| compound | symmetry | case | functional | remark | result | experiment |
|---|---|---|---|---|---|---|
| YVO4 | P21/c | (120) surface | r²SCAN | - | specific surface energy 0.7 J m-2 | - |
| tetragonal HfPd5Si (113) surface | P4/mmm | - | r²SCAN | - | specific surface energy 1.8 J m-2 | - |
| BaAu2Zn2 | I4/mmm | - | r²SCAN | - | width of the hyperbolic frequency range 0.00 eV; average imaginary part of the interband relative permittivity (800–2500 nm) 28 | - |
| monoclinic PrICl2 | P2_1/m | - | r²SCAN+rVV10 | - | ΔH_f -2.4 eV/atom | - |
| MgHgSi2P4 | I-4 | - | r²SCAN | - | mean atomic volume 21 Å^3/atom | - |
| trigonal Lu4Zr2MnCo9Si2 | P-3m1 | - | r²SCAN | - | bulk elastic modulus 132 GPa | - |
| tetragonal CrNi12In3 | P4/mmm | - | r²SCAN | - | ρλ along the worst axis 28.8 ×10⁻¹⁶ Ω m²; transport spin polarization 46 % | - |
| cubic V6CoNi | Pm-3 | - | r²SCAN | - | mean atomic volume 12 Å^3/atom | - |
| MnCrTi(PO4)3 | R3c | at 600 K | r²SCAN+U | - | force from third-order IFCs as % of that from second-order IFCs at classical thermal displacements 18; % of heat-carrying phonon scattering from 4ph processes 27; percentage of lattice thermal conductivity from wave-like tunnelling 50 | - |
| tetragonal La2Ir4Ga3Al | P-4m2 | - | r²SCAN | - | interband contribution to ε_2 at 3 eV 15; interband contribution to ε_2 at 5 eV 6.9 | - |
| AgGaTe2 | P21/c | - | r²SCAN+rVV10 | - | energy above the convex hull 44 meV/atom; energy of cohesion 3.06 eV/atom; mass per unit volume 6.12 g/cm³; SOC-corrected formation energy -0.250 eV/atom | AgGaTe2 (I-42d): cohesive energy = 2.81 eV per atom (mass spectrometry), formation enthalpy = -140.2 kJ/mol, or -0.3633 eV/atom; AgGaTe2 (chalcopyrite, I-42d): density = 6.05 g/cm³ (X-ray) |
| Ba5Si2N6 | C2/c | - | r²SCAN | - | effective mass m_n* for electrons 10° away from [10−1] 0.54 m_0; electron m* (∥ b) 0.65 m_0; effective mass m_n* for electrons 7° away from [101] 0.70 m_0 | - |
| BiGaAlSe4 | P4/nnc | at 600 K | r²SCAN+rVV10 | - | force from third-order IFCs as % of that from second-order IFCs at classical thermal displacements 24; % of heat-carrying phonon scattering from 4ph processes 12; percentage of lattice thermal conductivity from wave-like tunnelling 9 | - |
| KMnTiCl6 | C2/c | - | r²SCAN+U+rVV10 | - | potassium electric field gradient (V_zz) -0.73 ×10²¹ V/m²; asymmetry parameter of the electric field gradient at K 0.32; K NQCC (absolute value) 1.06 MHz; highest nuclear quadrupole resonance frequency of potassium 0.538 MHz; manganese electric field gradient (V_zz) 0.55 ×10²¹ V/m²; asymmetry parameter of the electric field gradient at Mn 0.45 | - |
| monoclinic AgAuO2 | P2_1/c | - | r²SCAN | - | electron DOS effective mass 1.7 m_0; effective density of states in the conduction band at room temperature 5.4e+19 cm⁻³; energy separation to the next conduction band 0.67 eV; valence-band hole effective mass 1.2 m_0; density-of-states mass m_d* for holes 1.4 m_0; effective density of states at the valence band edge at room temperature 4e+19 cm⁻³ | - |
| hexagonal SrScSi4N7 | P6_3mc | - | r²SCAN shifted to the HSE06 gap | - | ordinary refractive index at 589 nm 2.19; refractive index n in the crystallographic c direction at λ = 589 nm 2.20 | - |
| MgNiO2 | I41/amd | - | AM05 | not the ground state; doubtful | mean atomic volume 9 Å^3/atom | - |
| PbO-type iron telluride | - | - | HSEsol | - | calculated electronic band gap 1.6 eV | - |
| hexagonal Ta2PdAl3 | P6_3/mmc | - | r²SCAN | - | N(E) within ~0.4 eV of E_F 0.362 states/eV per atom | - |
| tetragonal Sr2Pd3AuSn4 | P-4m2 | - | r²SCAN | - | ρλ along the worst axis 37.0 ×10⁻¹⁶ Ω m² | - |
| tetragonal Ti2FeIr2PtAl2 | P-4m2 | - | r²SCAN | - | mass per unit volume 11.65 g/cm³; mean NN distance 2.605 angstrom; unit cell dimension a 4.121 angstrom; length of lattice vector c 6.589 angstrom; average of the 14 shortest interatomic distances from the Pt site 2.839 angstrom | - |
| hexagonal WSe2(0001)/tetragonal FeGa3(111) interface | - | - | r²SCAN+rVV10 | - | work of separation (WoS) 0.565 J m-2; shortest distance across the interface 2.55 angstrom; interfacial dipole -0.0111 eV | - |
| trigonal Sn2PtS3Se3 | P3m1 | under 2 GPa | evGW0@r²SCAN | - | calculated min. direct gap 1.735 eV | - |
| monoclinic TlNiAu2O6 | C2/c | - | r²SCAN+U | - | magnetic moment at the Ni site 1.14 μ_B | - |
| trigonal Zr10Al6O (0001) surface | P-31m | terminated by a half layer of Zr2O, with Zr3Al3 beneath | r²SCAN | - | specific surface energy 1.7 J m-2 | - |
| tetragonal Sr2Cu4Zn3Ga | P-4m2 | - | r²SCAN | - | number of electrons in occupied 3d states per Cu atom 9.8; occupied Cu 3d band center relative to the Fermi level -3.08 eV; number of electrons in occupied 3d states per Zn atom 10; occupied Zn 3d band center relative to the Fermi level -7.38 eV; number of electrons in occupied 4s states per Ga atom 1.6; occupied Ga 4s band center relative to the Fermi level -6.16 eV | - |
| monoclinic Cs2Sc2NpS6 | C2/m | - | r²SCAN+rVV10 | - | VB1–VB2 splitting in the spin channel of the VBM 0.02 eV | - |
| orthorhombic Ba25PbF54 | Imm2 | - | r²SCAN | - | shear modulus 23 GPa; Young's modulus (Y) 61 GPa | - |
| CuZn2SnSe4 | I-42m | - | r²SCAN+rVV10 | - | number of electrons in occupied 3d states per Cu atom 9.8; occupied Cu 3d band center relative to the Fermi level -2.44 eV; number of electrons in occupied 3d states per Zn atom 10; occupied Zn 3d band center relative to the Fermi level -7.84 eV; number of electrons in occupied 5s states per Sn atom 1.7; occupied Sn 5s band center relative to the Fermi level -7.01 eV | - |
| rhombohedral Ba2La2NiTe2O12 | R-3 | - | HSE06 | - | highest Ni on-site moment magnitude within atom-centered spheres 1.73 μ_B | - |
| NiCr2O4 | Fd-3m | - | r²SCANh | - | calculated E_g^dir 2.88 eV | optical gap = 1.8 eV (spinel, ceramic, 298 K, direct-transition plot, UV-Vis absorption) |
| SrVO3 | I4/mcm | - | r²SCAN+U | - | mean atomic volume 11 Å^3/atom | SrVO3 (Pm-3m): volume = 11.33 Å³/atom (diffraction) |